CrO3 (Ama2) was studied in r2SCAN, where its mass per unit volume equals 2.82 g/cm3 and its cohesive energy Ec equals 4.64 eV per atom. Measurements on CrO3 (Ama2) find a density of 2.8 g/cm³ and a cohesive energy of 1733.6 kJ/mol (298.15 K, atomisation enthalpy at 298 K).

Within r2SCAN, L12 TaCo3 (Pm-3m) is found to have a density of states within about 0.2 eV of the Fermi energy of 0.673 states/eV per atom, an average Fermi velocity of 3.131 10⁵ m/s, a directionally averaged bare plasma frequency of 4.456 eV and an orientation-averaged ρλ product of 10.80 10⁻¹⁶ Ω m².

Within r2SCAN, RuIr3B (R3m) is found to have a V/N of 12.6 Å³/atom.

rock-salt SrO (ε_biax = +0.5% in the (111) plane) was studied in PET-MAD-S 1.6+D3(BJ) (machine-learned potential), where its V/N equals 17.1 Å³/atom. As measured, unstrained SrO (Fm-3m) has a volume of 17.18 Å³/atom (diffraction).

Within r2SCAN, CsTlWO4 (P-1) (remark: without LO-TO splitting) is found to have a highest phonon wavenumber at q = 0 (without LO–TO splitting) of 925 1/cm.

Within r2SCAN+rVV10, ZnCr2Se4 (Fd-3m) is found to have a site magnetic moment (max.) of 2.90 μB, a saturation magnetisation μ_0M_s of 0.48 T and a magnetic energy difference ΔE = E_other − EFM (lowest-energy other order) of 8 meV per magnetic atom. In experiments on it, the ordered moment is 3 μB (for Cr, 4.2 K) and the saturation moment per atom is 0.8571 μB (spinel, 2 K, magnetisation).

LiBS4 (C2/c) was studied in time-dependent LDA, where its energy of the dominant peak in the electron energy-loss spectrum from time-dependent DFT equals 20.2 eV.

Mg2Pd (Pnma) was studied in r2SCAN, where its magnetic moment per atom equals 0.00 μ_B/atom.

Within VASP (PBE), B incorporated in Ge(001) at ε = +1.5% under Sb exposure with Δμ(Sb) = −0.2 eV is found to have a surface formation energy of 0.404 J/m2, a threshold chemical potential for clearing of -0.641 eV, a distance from a phase boundary of 0.44 eV and an E_segr of 0.526 eV.

Within r2SCAN+rVV10, UO2Cl (P21/m) is found to have a V/N of 16.4 Å³/atom.

Within PBEsol, harmonic, CaAu5 (P6/mmm) (element: Ca) is found to have a lowest Γ-point optical phonon frequency (PBEsol, negative if imaginary) of 31 1/cm, a highest zone-centre vibrational frequency in PBEsol neglecting LO–TO splitting of 201 1/cm, a lowest cell-doubling zone-boundary phonon frequency from PBEsol (imaginary frequencies given as negative) of 14 1/cm, a PBEsol frequency of the most unstable phonon mode (negative, or 0 if no mode is unstable) of 0 1/cm, a PBEsol highest phonon frequency ω_max of 213 1/cm and an average phonon frequency (PBEsol) of 94 1/cm.

Within PBEsol, Ca2TiSnO6 (Amm2) is found to have an effective mass of electrons of 1.38 m_0.